DFT results

C18H26F12HgN2P2S2 [P-1] by HSE06 → theoretical least direct gap 3.76 eV, theoretical band gap with spin-orbit coupling 3.76 eV, theoretical least direct gap with spin-orbit coupling 3.76 eV
Na2YScO4 [P2/m] by r2SCAN → theoretical least direct gap 4.69 eV
HfS2 [R-3m] by GW (G0W0 from r2SCAN) → theoretical least direct gap 3.26 eV, quasiparticle weight at valence top 0.76, quasiparticle weight at conduction bottom 0.78, theoretical band gap with spin-orbit coupling 2.11 eV, theoretical least direct gap with spin-orbit coupling 3.19 eV [experiment: HfS2 (hexagonal): band gap = 2.0 eV (indirect)]
ordered CdSnSb0.5P1.5 [C2] by HSE06 → theoretical least direct gap 0.80 eV, theoretical band gap with spin-orbit coupling 0.74 eV
Cs2Sn(IO3)6 [R-3] by HSE06 → theoretical least direct gap 4.72 eV, theoretical band gap with spin-orbit coupling 4.57 eV, theoretical least direct gap with spin-orbit coupling 4.67 eV
MnF2 [Pbcn] by r2SCAN+U → theoretical least direct gap 3.88 eV [experiment: MnF2 (rutile, P42/mnm): band gap = 9.0 eV]
C6H9ClN2O6P2 [P-1] by r2SCAN+rVV10 → theoretical least direct gap 2.58 eV
NbSe2Cl2 [P-1] by r2SCAN+rVV10 → theoretical least direct gap 1.23 eV
H2S·2HF [P1] by HSE06 → theoretical least direct gap 6.28 eV, theoretical band gap with spin-orbit coupling 6.28 eV
Sm2GeB2O8 [Pbcn] by HSE06 (remark: 4f levels left out) → theoretical least direct gap 6.66 eV
CdInBr3 [Cmcm] by HSE06 → theoretical least direct gap 3.35 eV, theoretical band gap with spin-orbit coupling 3.16 eV
Ga2MoO6 [P42/mnm] by HSE06 → theoretical least direct gap 2.00 eV, theoretical band gap with spin-orbit coupling 2.00 eV
La17Al4Ge9N33 [F-43m] by HSE06 → theoretical least direct gap 2.83 eV, theoretical band gap with spin-orbit coupling 2.83 eV
MgIn2Te4 [I-4] by HSE06 → theoretical least direct gap 2.03 eV
SrCaSi [Pnma] by HSE06 → theoretical least direct gap 0.86 eV, density 2.84 g/cm³, energy above competing phases -19 meV/atom
Mg2Zr5O12 [P-1] by HSE06 → theoretical least direct gap 5.72 eV, theoretical band gap with spin-orbit coupling 5.70 eV
KGaSb4 [Pnma] by HSE06 → theoretical least direct gap 0.76 eV, theoretical band gap with spin-orbit coupling 0.67 eV, theoretical least direct gap with spin-orbit coupling 0.67 eV
KCo4(PO4)3 [Pnnm] by HSE06 → theoretical least direct gap 4.61 eV
Sr2ZnRhO5 [Cmc21] by HSE06 → theoretical least direct gap 1.56 eV
La2BeO4 [Pnma] by HSE06 → theoretical least direct gap 5.25 eV, theoretical band gap with spin-orbit coupling 5.24 eV, density 5.46 g/cm³, energy above competing phases 18 meV/atom
KNaTlF5 [C2/c] by HSE06 → theoretical least direct gap 5.26 eV, theoretical band gap with spin-orbit coupling 5.14 eV, theoretical least direct gap with spin-orbit coupling 5.23 eV
AuSO4 [P-1] by HSE06 → theoretical least direct gap 1.20 eV, theoretical band gap with spin-orbit coupling 1.09 eV, theoretical least direct gap with spin-orbit coupling 1.09 eV
Na3Sc3SnO8 [R-3m] by HSE06 → theoretical least direct gap 5.15 eV, theoretical band gap with spin-orbit coupling 5.04 eV, theoretical least direct gap with spin-orbit coupling 5.14 eV
YN [P63/mmc] by HSE06 → theoretical least direct gap 1.96 eV, density 5.02 g/cm³, energy above competing phases 100 meV/atom [experiment: YN (Fm-3m): smallest direct gap = 1.45 eV (powder, optical absorption edge); YN (cubic, Fm-3m): density = 5.9 g/cm³ (theoretical density)]
Sr7Hf(BO3)6 [R-3] by GW (G0W0 from r2SCAN) → theoretical least direct gap 7.34 eV, quasiparticle weight at valence top 0.79, quasiparticle weight at conduction bottom 0.86, theoretical band gap with spin-orbit coupling 7.31 eV, theoretical least direct gap with spin-orbit coupling 7.33 eV
K3Cr2P3S12 [P21/c] by PBE0 (remark: it relaxed far from the starting structure) → theoretical least direct gap 3.84 eV
GaAl2Sb3 [Cc] by HSE06 → theoretical least direct gap 1.59 eV, theoretical band gap with spin-orbit coupling 1.36 eV, theoretical least direct gap with spin-orbit coupling 1.36 eV
CeGdO3F [Cmme] by HSE06 → theoretical least direct gap 3.10 eV
C15H9F3O2 [P21] by HSE06 → theoretical least direct gap 4.07 eV, theoretical band gap with spin-orbit coupling 4.03 eV
BaHgF4 [C2/c] by HSE06 → theoretical least direct gap 4.54 eV, theoretical band gap with spin-orbit coupling 4.38 eV, theoretical least direct gap with spin-orbit coupling 4.43 eV
LiFeWO4Cl [P21/m] by r2SCAN+U → theoretical least direct gap 2.95 eV, theoretical band gap with spin-orbit coupling 2.93 eV
Sr3HoRhO6 [R-3c] by HSE06 (remark: 4f levels left out) → theoretical least direct gap 4.16 eV